DFT results

Within r2SCAN+rVV10, Na<sub>2</sub>AgAsSe<sub>4</sub> (I-4) is found to have a volume of 25.8 Å³ per atom.
Within r2SCAN, Cu<sub>2</sub>Al<sub>2</sub>O<sub>5</sub> (P2/c) is found to have a volume of 10.9 Å³ per atom.
Within HSE06, Au<sub>3</sub>TaSSe<sub>3</sub> (R3m) is found to have a volume of 28.0 Å³ per atom.
Within EAM (force field), ZrPt<sub>8</sub> (I4/mmm) is found to have a volume of 16.0 Å³ per atom.
Within PET-OMat-S (machine-learned potential), MoNb2AlC3 (R3m) is found to have a volume of 11.8 Å³ per atom.
Within HISS, HfZr<sub>5</sub>Rh<sub>4</sub>Cu<sub>2</sub> (I4mm) (+1.5% biaxial strain in the (110) plane) is found to have a volume of 17.5 Å³ per atom.
Within vdW-DF-cx, Ba<sub>3</sub>Sc<sub>2</sub>HfO<sub>9</sub> (P-3m1) (+1% biaxial strain in the (0001) plane) is found to have a volume of 14.6 Å³ per atom.
ordered Ag<sub>2</sub>Te<sub>0.5</sub>Se<sub>2.5</sub> (P-1) was studied in r2SCAN, where its volume equals 23.3 Å³ per atom.
SrAg4Zn (P-6m2) (+2% biaxial strain in the (0001) plane) was studied in PBEsol, where its volume equals 20.9 Å³ per atom.
Within r2SCAN, chromium diboride (CrB<sub>2</sub>) (R-3m) is found to have a volume of 7.8 Å³ per atom. In the lab, CrB2 (P6/mmm) shows a volume of 7.82 Å³/atom (diffraction).
Within r2SCAN, a configurationally random alloy of Sc<sub>x</sub>Ta<sub>1−x</sub>CoGe (x = 0.75) (Pnma) is found to have a volume of 15.0 Å³ per atom.
WZrC<sub>2</sub> (P-6) was studied in MS-PBEl, where its volume equals 12.2 Å³ per atom.
SrPd<sub>2</sub>AuGe (P4/nmm) was studied in r2SCAN, where its volume equals 20.2 Å³ per atom.
Within r2SCAN, VPdSi (Pnma) (remark: doubtful) is found to have a volume of 13.9 Å³ per atom.
Within PBEsol, ErNiGa<sub>4</sub> (Cmcm) is found to have a volume of 16.3 Å³ per atom.
LaPdAl<sub>6</sub> (P4/mmm) was studied in r2SCAN, where its volume equals 19.5 Å³ per atom.
Ba2PtAg3In4 (P-4m2) was studied in r2SCAN, where its volume equals 26.5 Å³ per atom.
Sr<sub>2</sub>MgPt<sub>3</sub>Sn<sub>4</sub> (P-4m2) was studied in r2SCAN, where its volume equals 23.8 Å³ per atom.
SnSbAs<sub>2</sub> (Cm) was studied in r2SCAN+rVV10, where its volume equals 24.6 Å³ per atom.
Within PBEsol, Cu2CdGeSeS3 (P1) (ordering with P1 symmetry, 50% of pairs unlike) is found to have a volume of 20.1 Å³ per atom.
Within r2SCAN, Al<sub>3</sub>P<sub>2</sub>As (Imm2) (at 2 GPa) is found to have a volume of 20.8 Å³ per atom.
Ta<sub>4</sub>CN<sub>3</sub> (P-6m2) was studied in r2SCAN, where its volume equals 10.9 Å³ per atom.
Hf<sub>3</sub>TiV<sub>2</sub>Ta<sub>4</sub>C<sub>10</sub> (Pm) was studied in PBEsol, where its volume equals 10.8 Å³ per atom.
Al<sub>5</sub>Bi<sub>2</sub>AsSe<sub>3</sub> (Pmm2) was studied in MS1, where its volume equals 28.6 Å³ per atom.
Within r2SCAN, SrAuAs (Cmcm) is found to have a volume of 24.8 Å³ per atom.
Within r2SCAN, Rb<sub>2</sub>TbHoO<sub>4</sub> (P2/m) is found to have a volume of 17.1 Å³ per atom.
Li<sub>2</sub>In<sub>2</sub>GeS<sub>6</sub> (Cc) was studied in HSE06+D3, where its volume equals 21.4 Å³ per atom. Experimentally, it has a volume of 22.29 Å³/atom (296 K, diffraction).
Within r2SCAN, PaU2S6 (Immm) is found to have a volume of 23.2 Å³ per atom.
HfPdNiAl (F-43m) was studied in HISS, where its volume equals 15.1 Å³ per atom.
Within r2SCAN, ScZn<sub>5</sub> (P6/mmm) is found to have a volume of 15.6 Å³ per atom.
Within WC, Ge<sub>3</sub>As<sub>4</sub> (P-43m) is found to have a volume of 22.8 Å³ per atom.
Within r2SCAN+rVV10, Ba3CeInS6 (R-3c) is found to have a volume of 27.1 Å³ per atom.